Calculated properties

| formula | space group | system | functional | remark | electronic heat capacity coefficient γ [mJ/(mol K²)] | experiment |
|---|---|---|---|---|---|---|
| V3PtS3Se5 | P3m1, No. 156 | - | PBEsol+DMFT | - | 56.57 | - |
| Cs2MoI3Br3 | P3m1, No. 156 | 1 + 1 superlattice | PBEsol+DMFT | - | 109.26 | - |
| cobalt nickel zinc germanide (CoNiZnGe) | F-43m, No. 216 | (110) surface, 4.0 Å film | PBEsol+DMFT | - | 14.580 | - |
| Rh-Ni compound Rh2Ni | P-3m1, No. 164 | (10-10) surface, 4.6 Å film | PBEsol+DMFT | - | 23.811 | - |
| silver cadmium vanadium telluride (Ag2CdVTe4) | I-42m, No. 121 | -0.5% uniaxial strain along [001] | PBEsol+DMFT | - | 32.192 | - |
| Ru-Pt-Ni compound Ru3PtNi2 | P3m1, No. 156 | - | PBEsol+DMFT | - | 31.572 | - |
| WC-type molybdenum mononitride (MoN) | - | - | PBEsol+DMFT | - | 3.032 | - |
| Rh-Zn-Ga compound RhZn2Ga | P63/mmc, No. 194 | - | PBEsol+DMFT | - | 4.296 | - |
| titanium niobium tungsten nitride (Ti2NbWN2) | P4mm, No. 99 | - | PBEsol+DMFT | - | 16.122 | - |
| W-Ni compound WNi4 | R-3m, No. 166 | on the lattice of WPd4 | PBEsol+DMFT | - | 60.00 | - |
| Ta-Co-Al compound TaCo2Al5 | I4/mmm, No. 139 | - | PBEsol+DMFT | - | 3.240 | - |
| cobalt monosilicide (CoSi) | Pmmn, No. 59 | - | PBEsol+DMFT | - | 7.992 | CoSi (P213): Sommerfeld coefficient 1 mJ/(mol K²) (at a low temperature, from the heat capacity, on a single crystal) |
| vanadium molybdenum titanium nitride (V2MoTiN4) | P-6m2, No. 187 | on the lattice of V2MoCrN4 | PBEsol+DMFT | - | 14.824 | - |
| vanadium tantalum carbide (VTaC2) | R-3m, No. 166 | - | PBEsol+DMFT | - | 4.392 | - |
| Ti-Ru-Co-Ga compound TiRuCoGa | F-43m, No. 216 | at 4 GPa | PBEsol+DMFT | - | 1.148 | - |
| Mn3Ga | P63/mmc | - | PBEsol+DMFT | not the ground state | 81.36 | Mn3Ga (tetragonal DO22, I4/mmm): Sommerfeld coefficient 19 mJ/(mol K²) (polycrystal, fit below 5 K, low-temperature specific heat) |
| Rh-Co compound RhCo3 | P4/mmm, No. 123 | (110) surface, 3.6 Å film | PBEsol+DMFT | - | 153.52 | - |
| ruthenium bismuth oxide (Ru2BiO6) | P-31m, No. 162 | +2% biaxial strain in the (0001) plane | PBEsol+DMFT | - | 64.782 | - |
| anti-CdI2-type dititanium monoxide (Ti2O) | - | -2% uniaxial strain along [1-100] | PBEsol+DMFT | - | 3.153 | - |
| Co-Pt-Ni compound Co2PtNi6 | C2/m, No. 12 | - | PBEsol+DMFT | - | 171.81 | - |
| ordered Mo0.75W0.25 | Fm-3m, No. 225 | - | PBEsol+DMFT | - | 1.672 | - |
| Co-Ni-In compound Co4NiIn5 | P4/mmm, No. 123 | (110) surface, 4.4 Å film | PBEsol+DMFT | - | 192.5 | - |
| Ni-Zn-Ga compound Ni3Zn3Ga2 | Pmmm, No. 47 | - | PBEsol+DMFT | - | 8.416 | - |
| trinickel aluminide (Ni3Al) | Fm-3m, No. 225 | - | PBEsol+DMFT | - | 7.140 | Ni3Al (Pm-3m): Sommerfeld coefficient 35.732 mJ/(mol K²) |
| scandium niobium arsenide (Sc2NbAs3) | I4/mmm, No. 139 | - | PBEsol+DMFT | - | 10.128 | - |
| Fe-Ir compound FeIr3 | Pm-3m, No. 221 | -1.6% uniaxial strain along [001] | PBEsol+DMFT | - | 14.400 | - |
| Hf-Ru-Ir-In compound HfRuIrIn | F-43m, No. 216 | - | PBEsol+DMFT | - | 1.028 | - |
| yttrium ruthenium phosphide (YRu2P2) | I4/mmm, No. 139 | - | PBEsol+DMFT | - | 4.715 | - |
| CaYNi2 | P4/mmm | - | PBEsol+DMFT | - | 6.352 | - |
| Hf-Fe compound Hf4Fe | I4/m, No. 87 | (100) surface, 3.8 Å film | PBEsol+DMFT | - | 86.05 | - |
| HfV2PtS8 | C2/m | on the lattice of HfSn2PtS8 | PBEsol+DMFT | - | 56.30 | - |
| Ni-Au compound Ni3Au4 | I4/mmm, No. 139 | - | PBEsol+DMFT | - | 34.846 | - |